Simulation summary

According to DFT-r2SCAN, tetragonal intermetallic Hf$_6$Ru$_2$Pd$_5$Al$_{16}$ (space group I4/mmm) has an average volume per atom of 16 Å³ per atom.

At the vdW-DF3-opt1 level, tetragonal cesium indium hydride (Cs$_2$InH$_5$) (space group P4/mmm) (remark: without LO-TO splitting) shows a maximum zone-center phonon frequency (no LO-TO splitting) of 1315 cm-1.

According to r2SCAN+rVV10, monoclinic potassium bismuth scandium telluride (K$_2$BiScTe$_4$) (space group P2/m) (at T = 300 K) has a cutoff frequency for 50% of the phonon heat transport in 100 nm grains of 46 cm-1 and a cutoff frequency for 90% of the phonon heat transport in 100 nm grains of 105 cm-1.

At the r2SCAN+rVV10 with HSE06 band edges level, a vacant Te site in trigonal bismuth tin telluride (Bi$_4$SnTe$_7$) (space group P$\bar{3}$m1) (Wyckoff 2d, x = 1/3, y = 2/3, z = 0.65, chemical potentials most favourable to this defect) (remark: further charges may be stable) shows a formation energy at the VBM for charge state 0 of 1.32 eV.

At the r2SCAN with HSE06 band edges level, Fe incorporated on the In sublattice in tetragonal AgInS$_2$ (under the most favorable growth conditions for the defect) shows a formation energy at the VBM for charge state +1 of 0.51 eV, a formation energy at the VBM for charge state 0 of 0.32 eV and a formation energy at the VBM for charge state -1 of 1.70 eV.

According to DFT-r2SCAN, orthorhombic intermetallic Tb$_3$Zn$_{11}$ (space group Immm) has a worst-axis ρ$_{0λ}$ of 23.7 ×10⁻¹⁶ Ω m².

At the r2SCAN with HSE06 band edges level, a Rh$_2$Sb/SiGe (001) stack (remark: this method failed its lab check) shows an n-type SBH of 0.80 eV and a p-type SBH of 0.24 eV.

At the DFT-HSE06 level, BeMn3Te4 (space group P3m1) (remark: not the ground state) shows a largest local spin magnetic moment μ$_{spin}$ of 4.538 μ_B.

According to r2SCAN+U, orthorhombic PbBiFeTiO$_6$ (space group Imm2) has a separation of the two highest valence bands in the VBM spin channel of 0.00 eV.

According to DFT-r2SCAN, CaEuNCl (space group R3m) has a mean atoms-in-molecules (AIM) charge on Ca of 1.45 e, a mean atoms-in-molecules (AIM) charge on Eu of 1.36 e, a mean atoms-in-molecules (AIM) charge on N of -1.95 e and a mean atoms-in-molecules (AIM) charge on Cl of -0.87 e.

According to r2SCAN+rVV10, glassy InAsTe (atomic ratio In:As:Te = 20:8:72) (remark: a learned potential made the glass; this method failed its lab check; its conductivities tend to be low) has a diffuson thermal conductivity (Allen-Feldman) at 300 K of 0.135 W/m-K and a thermal diffusivity coefficient at 300 K of 0.117 mm²/s.

At the PET-OMat-S (machine-learned potential) level, K2CdCl2Br2 (space group I4/mmm) shows a lowest q = 0 optical phonon frequency ν$_{opt}$ (minus sign if imaginary) of 25.38 cm-1.

According to a device simulation on DFT inputs, monoclinic SrBiO$_3$ (wavelength: 580, thickness: 500, diameter: 5, bias: 0, gap: HSE06, bands: semilocal, electron mobility: 30, hole mobility: 30) (remark: with an input set by hand) has a photodiode electron mobility μ$_n$ of 30.0 cm² V⁻¹ s⁻¹ and a photodiode hole mobility μ$_h$ of 30.0 cm² V⁻¹ s⁻¹.

At the DFT (LDA) level, MnPb (space group P213) shows a magnetic moment of 1.9 μ_B/atom.

At the DFT-r2SCAN level, orthorhombic barium silver germanide (Ba$_3$Ag$_2$Ge$_3$) (space group Cmcm) shows a calculated bandgap of 0.0 eV.

At the DFT-r2SCAN level, orthorhombic Al$_8$SiO$_{14}$ (space group Pmc2$_1$) shows an incompressibility of 124 GPa.

In the lab, BAs (F-43m) shows a smallest direct gap of 4.12 eV (zinc blende, 300 K, spectroscopic ellipsometry). According to DSH, cubic BAs has a calculated direct gap E$_g$,dir of 4.213 eV.

According to DFT-r2SCAN, crystalline VC on amorphous ZrO2 with 4.5 O/nm² between them (remark: a learned potential made the glass; this method failed its lab check) has a WF_eff of 3.954 eV.

According to r2SCAN+SOC, HoB4 (space group P4/mbm) (remark: The undoped crystal's own electrons and holes change the coefficient by 10 μV/K or more up to 10²¹ per cm³ at 300 K, up to 10²¹ at 600 K and up to 10²¹ at 900 K, and the second set's often at heavier doping and lower temperature too. Those values hang on the overlap, and on giving electrons and holes the same relaxation time. r2SCAN can close a real gap) has a thermopower S (undoped, a direction, 300 K) of -3 μV K⁻¹, a thermopower S (undoped, a direction, 600 K) of -8 μV K⁻¹, a thermopower S (undoped, a direction, 900 K) of -13 μV K⁻¹, an intrinsic c-axis thermopower at 300 K of 7 μV K⁻¹, an intrinsic c-axis thermopower at 600 K of 11 μV K⁻¹ and an intrinsic c-axis thermopower at 900 K of 14 μV K⁻¹.

At the DFT-r2SCAN level, HoTaC2 (space group R-3m) shows an E$_{form}$ of -0.7 eV per atom.

According to DFT-r2SCAN, a dilute Sb solute in ScRh3Si7 (space group R-3c) (remark: it replaces Sc) has a solution enthalpy at the solid solubility limit of 2.04 eV and a volume change ΔV of 5.9 Å³ per solute atom.

According to PET-OMat-S (machine-learned potential), a (100)-oriented surface of tetragonal Pb$_5$SSe$_4$ (space group I4/m) (film 9.6 angstroms in thickness) has a surface energy per unit area of 0.2 J m-2.

According to DFT-HSE06, Be2AlPN4 (space group Pc) has a HSE06 lattice thermal conductivity in the a direction at 300 K from the phonon BTE of 86.62 W/m-K, a κ$_{lat}$ along the b axis at 300 K from the phonon Boltzmann equation in HSE06 of 84.79 W/m-K, a c-axis lattice thermal conductivity at 300 K from the Boltzmann transport equation with HSE06 of 95.00 W/m-K, a mean free path above which phonons carry half of the heat at 300 K (Boltzmann transport, HSE06) of 183.8 nm, a Tr(κ$_L$)/3 of the isotope-pure crystal at 300 K from the phonon Boltzmann equation with HSE06 of 88.88 W/m-K and a relative contribution of four-phonon processes to the scattering of heat-carrying modes at 300 K, from the Boltzmann transport equation with HSE06 of 1.4 %.

According to DFT-r2SCAN, orthorhombic Eu$_2$InSbO$_7$ (space group Imma) has an occupation n_5d per Eu atom of 1.1, a barycentre of the filled part of the Eu 5d band referenced to the valence band edge E$_v$ of -2.95 eV, an occupation n_4f per Eu atom of 6.2, a barycentre of the filled part of the Eu 4f band referenced to the valence band edge E$_v$ of -1.06 eV, an occupation n_5s per In atom of 0.5 and a barycentre of the filled part of the In 5s band referenced to the valence band edge E$_v$ of -4.94 eV.

According to r2SCAN shifted to the HSE06 gap, orthorhombic La$_2$AgSbS$_5$ (space group Cmc2$_1$) has a long-wavelength index of refraction of 3.25, an optical dielectric constant of 10.5, a RI at 589 nm of 3.18, a long-wavelength refractive-index anisotropy of 0.254, an optical birefringence at 589 nm of 0.261 and a direct absorption edge (α = 1 μm⁻¹) of 1.05 eV.

According to r2SCAN+rVV10, Ba2As (space group I4/mmm) has an incompressibility of 29 GPa.

According to DFT-r2SCAN, orthorhombic intermetallic Sc$_6$InAl$_5$ (space group Immm) has a partial DOS of Sc 3d states at E$_F$ per eV and Sc atom of 0.57, a partial DOS of In 5s states at E$_F$ per eV and In atom of 0.018, a partial DOS of In 5p states at E$_F$ per eV and In atom of 0.084 and a partial DOS of Al 3p states at E$_F$ per eV and Al atom of 0.097.

According to PET-OMat-S (machine-learned potential), NiP2O6 (space group C2/m) has a lowest q = 0 optical phonon frequency ν$_{opt}$ (minus sign if imaginary) of 112.1 cm-1.

At the HSE06+SOC level, holes in SnTa2O6 (space group C2/m) shows a 300 K Seebeck coefficient when doped to 1e+18 carriers per cubic centimeter of 648 μV K⁻¹, a 300 K Seebeck coefficient when doped to 1e+19 carriers per cubic centimeter of 450 μV K⁻¹, a 300 K Seebeck coefficient when doped to 1e+20 carriers per cubic centimeter of 257 μV K⁻¹ and a 300 K Seebeck coefficient when doped to 1e+21 carriers per cubic centimeter of 90 μV K⁻¹.

According to DFT-r2SCAN, orthorhombic magnesium phosphide (MgP$_2$) (space group Cmce) (at T = 300 K) has a frequency ω at which the normalized cumulative κ$_L$ reaches 50% of 68 cm-1 and a frequency ω at which the normalized cumulative κ$_L$ reaches 90% of 178 cm-1.

At the r2SCAN+rVV10 level, rhombohedral HgZnTeSe (space group R3m) shows an average volume per atom of 28 Å³ per atom.

According to DFT-PBEsol, MgZnSn2O6 (space group Imm2) has an average volume per atom of 17 Å³ per atom.